Q: What does HSE06 hybrid DFT give for α-iron disilicide (ε_[001] = -2%, uniaxial)?
A: The lowest optical phonon frequency at Γ (imaginary shown as negative) is 232.5 cm-1.

Task: estimate the r2SCAN meta-GGA result for MgNi₂Pt₉ (space group P4/mmm).
Answer: Fermi-level DOS including spin-orbit effects 1.09 per eV per atom and E_coh with spin-orbit coupling 5.02 eV atom⁻¹

Q: What does r2SCAN meta-GGA give for ScHf₂Zr₄Ti (space group P4/mmm)?
A: The DOS at the Fermi level is 1.51 per eV per atom.

Task: estimate the DFT (PBEsol) result for Ga₂AlP₂N (space group Cm).
Answer: enthalpy of formation -0.46 eV atom⁻¹

Q: What does r2SCAN+U give for GdVO3 (space group Pnma)?
A: The theoretical density is 7.38 g/cm³ and the E_hull (compound itself excluded from the hull) is -71 meV atom⁻¹.
Experiment gives GdVO3 (Pnma) a density of 7.41 g/cm³ (perovskite, from unit-cell volume).

Task: estimate the r2SCAN+rVV10 result for Cr₂Te₂BrCl (space group Pmm2).
Answer: net spin moment 1.03 Bohr magnetons per atom

Task: estimate the r2SCAN meta-GGA result for Ca3Ni2Si4 (space group C2/m).
Answer: (ρλ)_max (worst transport axis) 34.6 ×10⁻¹⁶ Ω m²

Q: What does r2SCAN+rVV10 with HSE06 band edges give for a Se vacancy defect (Vac_Se) in wurtzite magnesium selenide (space group P6₃mc) (remark: further charges may be stable)?
A: The (2+/0) CTL above the VBM is 2.00 eV and the (2+/0) CTL below the CBM is 1.68 eV.

Q: What does r2SCAN meta-GGA give for a neutral Al vacancy defect (Vac_Al) in Ga₃AlP₂Sb₂ (space group C2) (32-atom supercell)?
A: The average outward displacement of the defect's nearest neighbors is -0.201 Å and the greatest distance moved by any host atom is 0.445 Å.

Task: estimate the r2SCAN+rVV10 result for La₄AsSe₃ (space group Pm3̄m) (remark: metallic, and in good metals electrons carry most of the heat).
Answer: K/G 1.87, P-wave velocity VP 4.52 km s⁻¹, transverse sound velocity 2.52 km s⁻¹, vm 2.81 km s⁻¹, Debye temperature 274 K and amorphous limit of the lattice thermal conductivity 0.57 W m⁻¹ K⁻¹

Q: What does r2SCAN+U give for ZnMnIn2O6 (space group R3)?
A: The effective mass of holes in the a–b plane is 4.8 m_0 and the hole effective mass along [001] is 4.8 m_0.

Task: estimate the PET-OMat-S (machine-learned potential) result for NaInSe2 (space group R-3m).
Answer: cell volume per atom 25.0 Å³/atom
In experiments on it, the volume is 23.79 Å³/atom (diffraction).